Compound; Symmetry; Case; observed; Theory; Atomic volume [Å³/atom]
Ba2AlCr2F11; P32; -; -; r²SCAN+U; 14.0
In2Ga5P4As3; Cm; -; -; PET-OMAD-S (machine-learned potential); 22.6
AgBiOF2; Cmcm; -; -; r2SCAN; 15.4
Ga6N3PAs2; P3m1; -; -; PBEsol; 16.2
Rb(H2SeO3)(HSeO3); P212121; -; volume 13.84 Å³/atom (diffraction); r2SCAN; 13.8
BeCuGaSe3; Cc; -1% (001) biaxial strain; -; PBEsol; 19.6
K5Bi2F12; C2/m; -; -; r2SCAN; 18.0
AuSb; Fm-3m; -; -; LDA; 22.2
AgHgSiF7; I212121; -; -; r2SCAN; 13.3
SnP3O9; P312; -; -; r2SCAN; 16.3
TiNiCuIn; F-43m; -; -; HSEsol; 14.0
CaCuScSe3; P21/m; -; -; r2SCAN; 22.1
Ga5N4P; I-4m2; -; -; r2SCAN; 12.9
Sc2IrCo; Fm-3m; -; -; PBEsol; 15.5
Al3B2P5; Imm2; -; -; r2SCAN; 16.6
LiCdTi2Al2Ga2; Fmm2; -; -; PBEsol; 15.7
Li2LuMnSe4; P2/m; -; -; PBEsol; 19.8
HfSn3O8; P422; -; -; MACE-MPA-0 (machine-learned potential); 11.4
Zr4Co2In4Pb; P2/m; -; -; r2SCAN; 20.6
Pt5Pb; Cmmm; -; -; GAM; 17.2
B2AsN; P-4m2; -; -; SG4; 9.4
CsK3Ta3BiO12; R-3m; -; -; PBEsol; 13.4
Cs2WO4 (cesium tungstate); C2/m; -; -; r2SCAN; 23.4
ordered La2TiMg0.5Zn0.5N; I4/mmm; -; -; r²SCAN+rVV10; 22.8
ZnCoON; P4/nmm; -; -; r2SCAN; 11.8
CaLaZnIn; Imm2; -; -; PBEsol; 26.8
LaAgTe; P4/nmm; -; -; vdW-DF2; 33.0
Hg3SiO2F6; P-3m1; -; -; r²SCAN+rVV10; 15.2
MoC (molybdenum monocarbide); Cmcm; -; -; r²SCAN+SOC; 11.3
Mg3In2; P-3m1; -; -; r2SCAN; 25.2
Ba3In3Ge2TaO14; P321; -; -; HSE06; 16.0
VMo2Mn; F-43m; -; -; PBEsol; 13.5